Simulation summary

Compound  Symmetry  System  Functional  Result  experimental value
Hf1 Sn3 Ti5  P6₃/mcm, hexagonal  -  r2SCAN meta-GGA  states at Fermi level with spin-orbit coupling 0.10 per eV per atom  -
O3 Sb1 Y1  R3m, rhombohedral  -  HSE06 hybrid DFT  calculated band gap 4.8 eV  -
F1 O1 Ru1  P4₁2₁2, tetragonal  -  r2SCAN meta-GGA  interband ε2 (3 eV) 6.6; interband ε2 (5 eV) 2.8  -
C₂H₁₆Ga₉N  P2₁, monoclinic  -  rVV10  calculated band gap 1.8 eV  -
copper(I) ferrite  C2/m, monoclinic  -  DFT (PBEsol)  density of states within about 0.4 eV of the Fermi level 0.667 states/eV per atom; largest spin moment on one atom 3.469 μB  ordered moment = 4.17 μB (for Fe, 4 K, neutron powder diffraction)
C1 Hf2 N1 Zr2  Cmmm, orthorhombic  -  r2SCAN meta-GGA  resistivity at 300 K 27 μΩ cm  -
(110) Au1 Cu1 Ga1 Sc1 surface  F-43m, cubic  film thickness 8.9 Å  r²SCAN+SOC  density of states within about 0.2 eV of the Fermi level 0.417 states/eV per atom  -
Ag3 P1 Se4  I-42m, tetragonal  -  r²SCAN+rVV10  density 5.64 g/cm³; energy above competing phases 41 meV/atom; cohesive energy 3.09 eV/atom  -
Al3 Np1  Pm-3m, cubic  -  r2SCAN meta-GGA  mean energy of a set of vacancies 1.76 eV  -
ZnC₆H₂O₄N₂·2H₂O  P-1, triclinic  -  r²SCAN+rVV10 and r²SCAN  mean longitudinal polar phonon 56 meV  -
Cs2EuF5  C2/m  -  r2SCAN meta-GGA  electron mass (along b) 14 m_e  -
Ag5 Cl8 Y1  I-4, tetragonal  -  r2SCAN meta-GGA  field gradient Vzz (Y) 6.57 ×10²¹ V/m²; field gradient's asymmetry (Y) 0.00  -
Cl4 I2 Rb2 U1  I4/mmm, tetragonal  -  r²SCAN+U  nearest neighbours (U–Cl) 2.60 Å; nearest neighbours (U–I) 3.07 Å; nearest neighbours (Rb–I) 3.84 Å  -
Al₂Ge₂O₇ (110) [C2/c] on a CsGeI₃ (11-20) [R3m] substrate  -  -  r²SCAN+rVV10  work of separation 0.435 J/m²; shortest distance across 2.60 Å; interface dipole 1.55 eV  -
K3 Li1 Si4  P2₁3, cubic  -  HSE06 hybrid DFT  calculated band gap 2.2 eV  -
Fe1 Ga1 Pt1 Ru1  F-43m, cubic  -  r2SCAN meta-GGA  states at the Fermi level per eV per atom of its element (Fe 3d) 0.66; states at the Fermi level per eV per atom of its element (Ru 4d) 0.28; states at the Fermi level per eV per atom of its element (Pt 5d) 0.26; states at the Fermi level per eV per atom of its element (Ga 4s) 0.013; states at the Fermi level per eV per atom of its element (Ga 4p) 0.16  -